Task: estimate the DFT (PBE) result for BeAlB4 (space group Cmmm).
Answer: E_form 0.09 eV per atom

Task: estimate the r2SCAN with the coupling to phonons result for orthorhombic AgCa2Si3 (space group Fmmm, no. 69).
Answer: r2SCAN Sommerfeld coefficient 2.05 mJ/(mol K²)

Task: estimate the r2SCAN+rVV10 result for trigonal EuLi2Se2 (space group P-3m1, no. 164).
Answer: D_calc 4.86 g/cc, energy relative to competing phases 20 meV per atom and energy of cohesion 3.98 eV per atom

Task: estimate the DFT (PBE) result for monoclinic Cu4Cs3Se4 (space group P2/m, no. 10).
Answer: D_calc 5.11 g/cc, energy relative to competing phases 4 meV per atom, energy of cohesion 3.05 eV per atom and total DOS at the Fermi energy 0.35 per eV per atom

Q: What does DFT (r2SCAN) give for rhombohedral Cu8ScBa (space group R3m, no. 160)?
A: The computed band gap is 0.00 eV.

Q: What does DFT (PBEsol) give for half-Heusler NiScSb (-2.4% strain applied along the [001] axis)?
A: The lowest optical phonon frequency at Γ (imaginary shown as negative) is 205.8 cm^-1, the isotropic average of the lattice thermal conductivity tensor at 300 K is 15.69 W/m-K, the lattice thermal conductivity perpendicular to the c axis at 300 K is 15.13 W/m-K, the lattice thermal conductivity in the c direction at 300 K is 16.82 W/m-K and the Tr(κL)/3 at 300 K with zero isotopic mass variance is 16.22 W/m-K.
Experimentally, unstrained NiScSb (F-43m) has a thermal conductivity of 8.1 W/(m K) (295 K, measured total).

Task: estimate the DFT (PBEsol) result for a neutral vacant gallium site (Va_Ga) (site 2 of 2) in β-Ga2Se3 (supercell of 30 atoms, under selenium-rich conditions).
Answer: formation enthalpy 1.44 eV

Task: estimate the r2SCAN+rVV10 result for orthorhombic ZrAgCsTe3 (space group Cmcm, no. 63).
Answer: D_calc 5.98 g/cc, energy relative to competing phases 20 meV per atom and energy of cohesion 3.85 eV per atom

Task: estimate the DFT (PBE) result for tetragonal ordered MgS0.5Se0.5 (space group P-4m2, no. 115) (+3.6% (001) biaxial strain, out-of-plane dimension fixed).
Answer: ε(0) 7.7

Q: What does DFT (r2SCAN) give for trigonal Eu2H3I (space group P-3m1, no. 164)?
A: The elongation of the crystal's equilibrium form is 1.02, the flatness of the minimum-surface-energy crystal shape is 1, the area-averaged γ of the equilibrium crystal shape (ECS) is 0.41 J m-2, the nanoparticle formation energy (size 5 nm) is -0.938 eV per atom and the relative area of the {0001} form in the equilibrium morphology is 15 %.

Q: What does r2SCAN+rVV10 give for trigonal Cu2BaNaAs2 (space group P-3m1, no. 164)?
A: The integrated solar absorptance A_sol of an optically flat surface is 58 %, the LSPR quality factor −ε′/ε″ (λ = 1550 nm) is 0.05, the optical reflectivity at a wavelength of 1550 nm is 55 % and the absolute reflectance anisotropy between polarizations at 1550 nm is 35 points.

Task: estimate the r2SCAN+rVV10+SOC result for hexagonal ZnSnS2 (space group P-6m2, no. 187) (remark: doubtful).
Answer: hole conductivity effective mass (directional harmonic mean) 0.506 m_e

Q: What does a fit to the RPA's screening (on r2SCAN's bands) give for hexagonal LaCsO2 (space group P6_3/mmc, no. 194)?
A: The screening wave vector is 1.33 Å⁻¹.

Task: estimate the DFT (r2SCAN) result for triclinic MnCa2SbO6 (space group P-1, no. 2).
Answer: D_calc 5.01 g/cc, energy relative to competing phases 4 meV per atom and energy of cohesion 5.19 eV per atom

Q: What does GW (G₀W₀@r2SCAN) give for Sr2MgWO6 (space group I4/m) (start: r²SCAN)?
A: The computed band gap is 5.04 eV.
As measured, Sr2MgWO6 (I4/m) has an optical gap of 3.6 eV (onset of absorption, approximate).

Task: estimate the r2SCAN+U result for CrO2 (space group I4/m).
Answer: total magnetic moment per atom 0.67 Bohr magnetons per atom
Measurements on CrO2 (P42/mnm) find a saturation moment per atom of 0.67 μB (approximate).